- Ge2MgNi [Cmcm, No. 63]: hybrid DFT (HSE06) electronic density of states near the Fermi level (within about 0.2 eV) 0.217 states/eV per atom
- CuNi3Sc2Si4 [P-4m2, No. 115]: DFT (r2SCAN) real part of the dielectric function at 633 nm 3.8, imaginary dielectric function ε2(633 nm) 11
- Re4ScTi [F-43m, No. 216]: PET-OMat-S (machine-learned potential) isotropic aggregate VP 4.619 km/s, aggregate shear-wave velocity VS 1.792 km/s, ΘD (elastic) 235.6 K
- GePd4Sn3 [Pm, No. 6]: DFT (r2SCAN) real part of the dielectric function at 633 nm -4.1, imaginary dielectric function ε2(633 nm) 25
- vanadium pentoxide [P-1, No. 2]: DFT (r2SCAN) static k value 45.3 [experiment: V2O5 (Pmmn): static permittivity 13.84]
- BaO11V4 [Cmc21, No. 36]: r²SCAN+U bulk modulus K 56 GPa
- glassy Al2O3, Ce on the Al site (Ce_Al), mean over sites: hybrid DFT (HSE06) (remark: this method failed its lab check; a learned potential made the glass) (0/+1) charge transition level above the VBM 2.46 eV, (0/+1) charge transition level below the CBM 3.00 eV
- C13H9ClN2O4 [P-1, No. 2]: r²SCAN+rVV10 Bader partial charge averaged over C sites 0.46 e, Bader partial charge averaged over H sites 0.21 e, Bader partial charge averaged over O sites -1.23 e, Bader partial charge averaged over N sites -1.36 e, Bader partial charge averaged over Cl sites -0.23 e
- GeSiTi [C2/c, No. 15]: DFT (r2SCAN) thermal expansion coefficient along the a axis at 300 K 11.0 ppm/°C, αb (300 K) 13.1 ppm/°C, lattice thermal expansion coefficient (1/c)(dc/dT) at 300 K 9.5 ppm/°C
- hexagonal cadmium telluride, +3.6% shear strain between [11-20] and [1-100]: DFT-LDA calculated minimum direct band gap 0.362 eV [experiment: CdTe (P63mc): band gap 1.47 eV (film, UV-Vis absorption)]
- Mg2SSe3Zn2 [R3m, No. 160], on the lattice of Cd2Zn2SSe3: r²SCAN+D3(BJ)+SOC calculated E_gap 1.95 eV
- YF3 [P-3c1], Hf on Y's site: r²SCAN with HSE06 band edges (remark: further charges may be stable) ZPL (h⁺ capture at q = 0) 8.13 eV, relaxation energy for hole capture in charge state 0 2.01 eV, average phonon energy for hole capture in charge state 0 43 meV, lower bound on the electron–phonon coupling strength (Huang–Rhys S) for hole capture at defect charge 0 46.8, classical NMP hole-capture barrier (initial charge state 0) 4.64 eV, photoluminescence peak energy for radiative recombination of a valence-band hole with the defect in charge state 0 6.12 eV